Simulation summary

Pd7SnGe2 (I4/mmm), (100) surface, 8.0 Å film by HISS => computed Eg 0.00 eV
SnZnAg2STe3 (Cm, #8), under biaxial strain of -1% in the (001) plane by PBE0 => computed Eg 1.07 eV
Sn2FeTi6 (P-62m, #189) by DFT-r2SCAN => computed Eg 0.00 eV
Ca3SiO (Imma, #74) by DFT-HSE06 => computed Eg 0.59 eV [observed: band gap = 0.87 eV (powder, diffuse reflectance)]
Mn3Ge (Pm-3n, #223) by PBEsol+DMFT => computed Eg 0.00 eV [observed: Mn3Ge (phase not stated): band gap = 0 eV (a metal, no gap)]
Mo3Ti2Nb (Amm2, #38) by HISS => computed Eg 0.00 eV
HgGdCsS3 (Cmcm, #63) by DFT-HSE06 => computed Eg 3.03 eV
CaBF5 (Pmn21) by DFT-HSE06 => computed Eg 10.00 eV